First-principles data

Ta0.45Si0.35Ti0.1Y0.1Ox glass / DFT-HSE06 (remark: a learned potential made the glass) / computed band gap (tail states included): 4.646 eV
W2MoSe6 (tungsten molybdenum selenide) in P-6m2 / r2SCAN+rVV10 and r2SCAN / hole Fröhlich parameter αh: 0.024 / Eb (hole polaron): 0.83 meV / polaron-renormalized hole effective mass: 0.94 m₀ / effective LO phonon energy ħω_LO: 34 meV
GdNiSi2 (gadolinium nickel silicide) in Cmcm, Ni(2p3/2) photoemission peak / DFT-HSE06 / Fermi-level-referenced binding energy (BE): 851.15 eV
CaCu3Se3 (calcium copper selenide) in R-3 / DFT-r2SCAN / bulk modulus K: 56 GPa
Sc4AuGaC2 (scandium gold gallium carbide) in P-6m2 / DFT-r2SCAN / spin contribution to the total magnetic moment with SOC: 0.23 μB per formula unit
Bi14PdBr16 (bismuth palladium bromide) in P-1 / r2SCAN + spin-orbit coupling / spin splitting ΔEVB: 0.00 meV / spin-splitting parameter α of the valence band: 0.00 eV Å / magnitude of the conduction-band spin splitting: 0.00 meV / conduction-band spin-splitting coefficient α: 0.00 eV Å
NaNbS6 (sodium niobium sulfide) in Cc / DFT-r2SCAN / Na-site Vzz: -0.49 ×10²¹ V/m² / EFG asymmetry parameter η at the Na site: 0.71 / magnitude of CQ(Na): 1.23 MHz / highest-frequency Na NQR line: 0.665 MHz / Nb-site Vzz: 3.41 ×10²¹ V/m² / EFG asymmetry parameter η at the Nb site: 0.76
beta-RbCrCl3 / AM05 (remark: not the ground state) / largest single-site spin moment (m_max): 3.843 Bohr magnetons
C2BrNO in P-1, at a pressure of 4.5 GPa / r2SCAN+D3(BJ) (remark: without LO-TO splitting) / maximum zone-center phonon frequency (no LO-TO splitting): 2302 cm⁻¹
ICl3 in P-1, at a pressure of 2 GPa / HSE06+D3 / minimum optical phonon frequency ω_min at the Γ point (imaginary modes negative): 57.68 cm⁻¹
Ti9In3O2 in C2/m, (20-1) surface / DFT-r2SCAN / specific surface energy: 1.61 J m-2
Ni3TeO6 in R3 / vdW-DF-cx / E_form: -0.87 eV atom⁻¹ [experimental value: formation enthalpy = -1265 kJ/mol (powder, 298 K, transpiration vapour pressure)]
Na4Sc3TcO8 (sodium scandium technetium oxide) in R-3m / DFT-r2SCAN / shortest Sc–O bond length: 2.11 angstrom / shortest Tc–O bond length: 2.13 angstrom / shortest Na–O bond length: 2.39 angstrom
MgZr2Ru5B2 (magnesium zirconium ruthenium boride) in P4/mbm / DFT-r2SCAN / Im ε_inter at ħω = 3 eV: 22 / Im ε_inter at ħω = 5 eV: 12
Mg-W-Fe compound Mg2WFe in P4/nmm / DFT-r2SCAN / density: 6.58 g/cc / energy above the lowest-energy combination of other phases: 66 meV per atom / E_coh: 3.95 eV atom⁻¹ / DOS at EF: 0.50 per eV per atom
MgIr4Ga3 in R-3m / DFT-r2SCAN / 11 component of the elastic stiffness tensor in Voigt notation: 370 GPa / 12 component of the elastic stiffness tensor in Voigt notation: 159 GPa / 13 component of the elastic stiffness tensor in Voigt notation: 148 GPa / 33 component of the elastic stiffness tensor in Voigt notation: 392 GPa / 44 component of the elastic stiffness tensor in Voigt notation: 104 GPa / 14 component of the elastic stiffness tensor in Voigt notation: -1.6 GPa